DFT results

Task: estimate the PBEsol+DMFT result for Rh (metallic rhodium) (R3̄m).
Answer: linear specific heat coefficient γ 4.527 mJ/(mol K²)
In the lab, Rh (Fm-3m) shows a Sommerfeld coefficient of 4.65 mJ/(mol K²) (from 1.8 to 4.2 K, from the heat capacity).

Q: What does PBEsol+DMFT give for Nb₂RuZn (P4/mmm)?
A: The linear specific heat coefficient γ is 7.432 mJ/(mol K²).

Q: What does PBEsol+DMFT give for CuAsSe₄ (C2/c)?
A: The linear specific heat coefficient γ is 1.560 mJ/(mol K²).

Q: What does PBEsol+DMFT give for ordered Sr₀.₅Ca₀.₅RuSi (P4mm)?
A: The linear specific heat coefficient γ is 2.364 mJ/(mol K²).

Task: estimate the PBEsol+DMFT result for Y2MnFe3Al4C2 (Fmmm).
Answer: linear specific heat coefficient γ 24.68 mJ/(mol K²)

Q: What does PBEsol+DMFT give for ZrRuFeSn (F4̄3m)?
A: The linear specific heat coefficient γ is 0.896 mJ/(mol K²).

Q: What does PBEsol+DMFT give for the (0001) Rh₂In₃ surface (P3̄m1) (5.5 Å thick film)?
A: The linear specific heat coefficient γ is 5.160 mJ/(mol K²).

Task: estimate the PBEsol+DMFT result for NbO (niobium monoxide) (I4̄m2).
Answer: linear specific heat coefficient γ 3.866 mJ/(mol K²)
Measurements on NbO (ordered defect NaCl, Pm-3m) find a Sommerfeld coefficient of 2.48 mJ/(mol K²).

Task: estimate the PBEsol+DMFT result for TiFeIrZn (F4̄3m).
Answer: linear specific heat coefficient γ 26.392 mJ/(mol K²)

Task: estimate the PBEsol+DMFT result for V5MnOs4 (P4/mmm) (on the lattice of V5MnFe4).
Answer: linear specific heat coefficient γ 32.21 mJ/(mol K²)

Q: What does PBEsol+DMFT give for Ba₄Co₂AuZn (P6̄m2) (fixed Ba₄Rh₂AuZn cell)?
A: The linear specific heat coefficient γ is 50.960 mJ/(mol K²).

Q: What does PBEsol+DMFT give for Ti2Te (P63/mmc)?
A: The linear specific heat coefficient γ is 5.751 mJ/(mol K²).

Q: What does PBEsol+DMFT give for RuH (ruthenium monohydride) (Fm3̄m)?
A: The linear specific heat coefficient γ is 3.300 mJ/(mol K²).

Q: What does PBEsol+DMFT give for the (112̄0) V₂Mn₃CoSi₂ surface (R3m) (3.9 Å thick film)?
A: The linear specific heat coefficient γ is 70.072 mJ/(mol K²).

Q: What does PBEsol+DMFT give for ordered Zr₀.₇₅Ti₀.₂₅CoGe (Pm) ([100] axis strained uniaxially by +0.8%)?
A: The linear specific heat coefficient γ is 6.720 mJ/(mol K²).

Q: What does PBEsol+DMFT give for ScPt₂Ni (P4/mmm)?
A: The linear specific heat coefficient γ is 18.016 mJ/(mol K²).

Q: What does PBEsol+DMFT give for RuPt₅ (C2/m) (P = 16 GPa)?
A: The linear specific heat coefficient γ is 21.018 mJ/(mol K²).

Task: estimate the PBEsol+DMFT result for FeCo3B4 (Pm) (-0.75% uniaxial strain along [010]).
Answer: linear specific heat coefficient γ 30.424 mJ/(mol K²)

Task: estimate the PBEsol+DMFT result for a (110) film of Zr3Ti2Zn (about 9 Å thick, with V for the outermost Ti).
Answer: linear specific heat coefficient γ 19.722 mJ/(mol K²)

Q: What does PBEsol+DMFT give for Ti₂W₂CN (I4̄m2)?
A: The linear specific heat coefficient γ is 12.510 mJ/(mol K²).

Task: estimate the PBEsol+DMFT result for HfMoNb (P4/nmm).
Answer: linear specific heat coefficient γ 8.961 mJ/(mol K²)

Task: estimate the PBEsol+DMFT result for CoIrSb2O8 (P-1).
Answer: linear specific heat coefficient γ 17.98 mJ/(mol K²)

Task: estimate the PBEsol+DMFT result for the (1 1 0) TiCo₃Al₂ surface (P4/mmm) (8.2 Å thick film).
Answer: linear specific heat coefficient γ 11.484 mJ/(mol K²)

Task: estimate the PBEsol+DMFT result for PdAgO2 (Pmmm) (+1% biaxial strain in the (001) plane).
Answer: linear specific heat coefficient γ 3.960 mJ/(mol K²)